First-principles data

## CrRh9Pt2 (P4/mmm)
r²SCAN results
magnetisation: 0.045 T
spin polarisation at Fermi level: 5 %

## Ag2SO4 (Fd-3m)
r2SCAN with spin–orbit coupling results
r2SCAN gap with the coupling: 1.50 eV
measured: Ag2SO4 (orthorhombic, Fddd): band gap = 3.86 eV (powder, 300 K, UV-vis-NIR diffuse reflectance)

## YAu8Al4 (I4/mmm)
r²SCAN results
mean Bader basin volume (Y): 14.8 Å³
mean Bader basin volume (Au): 23.4 Å³
mean Bader basin volume (Al): 6.7 Å³

## C10H6CaN4O4 (I41/amd), holes
r2SCAN with spin–orbit coupling results
remark: The holes are so heavy that they may hop rather than move in bands, which the calculation assumes
highest power factor over relaxation time (300 K): 9.4 ×10¹⁰ W/(m K² s)
highest power factor over relaxation time (600 K): 12 ×10¹⁰ W/(m K² s)
highest power factor over relaxation time (900 K): 11 ×10¹⁰ W/(m K² s)

## Zr4RhPd (P4/mmm)
r²SCAN results
electrons per atom (filled shells, Zr 4d): 3.0
band centre from the Fermi level (filled shells, Zr 4d): -1.76 eV
electrons per atom (filled shells, Rh 4d): 8.3
band centre from the Fermi level (filled shells, Rh 4d): -2.98 eV
electrons per atom (filled shells, Pd 4d): 9.2
band centre from the Fermi level (filled shells, Pd 4d): -3.82 eV

## Sc4FeRu3 (Im-3m)
WC results
density of states within about 0.4 eV of the Fermi level: 1.008 states/eV per atom
spin polarisation near the Fermi level: -39.02 %
largest spin moment on one atom: 1.628 μB

## NaCl-type ScAs, Sc 2p3/2
HSE06 results
remark: The crystal has few states at the Fermi level, so the lifted electron may raise that level in the supercell, and the energy with it. In r2SCAN such crystals' lines lay up to 0.8 eV above those with the electron taken out
binding energy from the Fermi level: 399.34 eV

## Sr5Au2 (C2/c)
r²SCAN results
resistivity times mean free path along worst axis: 39.0 ×10⁻¹⁶ Ω m²

## (1-10) LaBN2 surface (P-1)
HSE06, as a correction to r2SCAN+rVV10 results
remark: about 0.4 eV less on a face of like energy
surface ionisation energy by HSE06 at the most stable face: 4.77 eV
surface electron affinity by HSE06: 1.56 eV

## Co3MnSe4 (P-43m), at 600 K
r²SCAN results
median free path (heat carriers): 37 nm
median speed (heat carriers): 1.9 km/s
median lifetime (heat carriers): 15 ps

## SrAl2C2 (P-3m1), 300 K
r²SCAN results
median free path (heat carriers): 72 nm
median speed (heat carriers): 4.4 km/s
median lifetime (heat carriers): 19 ps

## BiAsO4 (I41/a), biaxially strained by -1% in the (110) plane
HSE06 results
calculated smallest direct gap: 4.511 eV

## Au2AgIn (I4/mmm)
HSE06 results
remark: without LO-TO splitting
highest zone-center phonon: 137 cm-1

## amorphous Zr0.6Hf0.4O0.8N0.8
r2SCAN with HSE06's shift results
remark: a learned potential made the glass
calculated Tauc gap: 2.970 eV
refractive index at 633 nm: 2.589

## amorphous ZnO-SnO2 (molar ratio 65:35)
r2SCAN+rVV10 results
remark: a learned potential made the glass
density: 6.08 g/cm³

## amorphous Ta2O5–Nb2O5–Al2O3 (68 mol% Ta2O5, 18 mol% Nb2O5, 14 mol% Al2O3)
r2SCAN+rVV10 results
remark: a learned potential made the glass; this method failed its lab check; its conductivities tend to be low
Allen-Feldman thermal conductivity (600 K): 0.847 W/(m K)